DFT results

| formula | symmetry | case | method | remark | result | lab value |
|---|---|---|---|---|---|---|
| Li3CaLaAu2Te2 | P4/nmm | - | r²SCAN | - | density 6.83 g/cm³; cohesive energy 3.50 eV/atom; states at Fermi level 0.387 per eV per atom | - |
| interstitial Cu at the Al0.25Ga0.75As/GaAs(001) interface | - | 1.56·10¹⁴ at./cm² | r²SCAN | - | energy relative to the main interface site (as an interstitial, in the interior of GaAs) 0.11 eV; energy relative to the main interface site (as an interstitial, in the interface) 0.00 eV; energy relative to the main interface site (as an interstitial, in the interior of Al0.25Ga0.75As) 0.00 eV | - |
| AuAg3 | Pnma | - | r2SCAN+SOC | - | density of states within about 0.4 eV of the Fermi level 0.243 states/eV per atom | - |
| hexagonal Gd2O3 | P-3m1 | +1.6% biaxial strain in the (11-20) plane | HSE06+BSE | doubtful | binding energy of the lowest direct exciton 0.714 eV; refractive index at 589 nm with excitons 2.086 | unstrained Gd2O3 (C, Ia-3): refractive index = 1.977 (at 589 nm) |
| scheelite-type sodium rhenate(VII) | - | - | r²SCAN | - | quadrupole coupling size (Re) 309 MHz; highest NQR line (Re) 92.6 MHz; field gradient Vzz (O) 3.30 ×10²¹ V/m²; field gradient's asymmetry (O) 0.29; quadrupole coupling size (O) 2.04 MHz; highest NQR line (O) 0.603 MHz | quadrupole coupling = 284.54 MHz (for Re, for ¹⁸⁷Re, at 291.8 K, by nuclear quadrupole resonance, on a powder) |
| NaTlS2 | R-3m | - | r²SCAN | without LO-TO splitting | top optical phonon 263 cm⁻¹ | - |
| HfZrCrMo3 | R3m | - | r²SCAN | - | volume 17.3 Å³ per atom | - |
| Pt3Pd2Cu | P-3m1 | - | PBEsol | without LO-TO splitting | top optical phonon 247 cm⁻¹ | - |